Computed values

The neutral zirconium vacancy (Vac(Zr)) in ZrV4W in F-43m (24-atom supercell) was studied in optB86b-vdW, where its density of states N(E) averaged over approximately E_F ± 0.4 eV equals 1.364 states/eV per atom.
Within r²SCAN, CaYZn10 in Pmmm is found to have a product of resistivity and electron mean free path along the least favourable axis of 19.3 ×10⁻¹⁶ Ω m².
Within r²SCAN+rVV10 shifted to the HSE06 gap, C11H11N5O5 in P-1 is found to have a computed absorption onset relative to the band gap of 0.14 eV, a direct-transition absorption onset at α = 10 × 10⁴ cm⁻¹ of 3.84 eV, a direct optical absorption coefficient α at λ = 589 nm of 0.00 per μm and a theoretical maximum power conversion efficiency of a 0.5 μm thick solar cell from direct absorption of 8.2 %.
Within r²SCAN with HSE06 band edges, a hydrogen interstitial defect (H(i)) in pyrite-type MgO2 (remark: further charges may be stable) is found to have a FWHM at 300 K of the luminescence from electron capture by a centre of charge 0 of 0.71 eV.
Sr2CeO4 in Pbam was studied in GW (G0W0@r²SCAN), where its Z_VBM equals 0.73 and its Z_CBM equals 0.60.
Within r²SCAN+U, SrCaNp2O8 in C2/m is found to have a formation energy relative to the convex hull of 48 meV/atom and a mass per unit volume of 7.59 g/cc.
Within r²SCAN, PdPt14As in Amm2 is found to have a density of states at the Fermi energy of 1.07 per eV per atom.
TiNbMoPd in P4mm was studied in r²SCAN, where its plasma frequency ω_p equals 4.44 eV, its v_F,rms equals 4.02 ×10⁵ m/s, its resistivity–mean free path product (ρλ) equals 10.7 ×10⁻¹⁶ Ω m², its ħω_p,min equals 4.25 eV, its maximum plasma frequency equals 4.53 eV and its ρ × λ (best axis) equals 10.4 ×10⁻¹⁶ Ω m².
the LaRh(010) [Cmcm]/NaCl(100) [Fm-3m] interface was studied in r²SCAN+rVV10, where its minimum distance across the interface d_min equals 2.99 Å and its interface dipole equals 0.591 eV.
Within r²SCAN+rVV10, Ca3BiN in P63/mmc is found to have a computed smallest direct gap of 0.84 eV and a computed energy gap including spin-orbit interaction of 0.63 eV.
Measurements on BiNbO4 (Pnna) find a volume of 13.83 Å³/atom (diffraction). Within HSE06, α-BiNbO4 is found to have a cell volume per atom of 14.0 Å³ per atom.
Within PBEsol+DMFT, Heusler MgNi2In is found to have a largest persistent d-electron local moment in the paramagnet of 0.085 Bohr magnetons, an instantaneous d-shell moment (maximum over sites) of 0.911 Bohr magnetons and a quasiparticle mass enhancement factor m*/m_b of 1.322.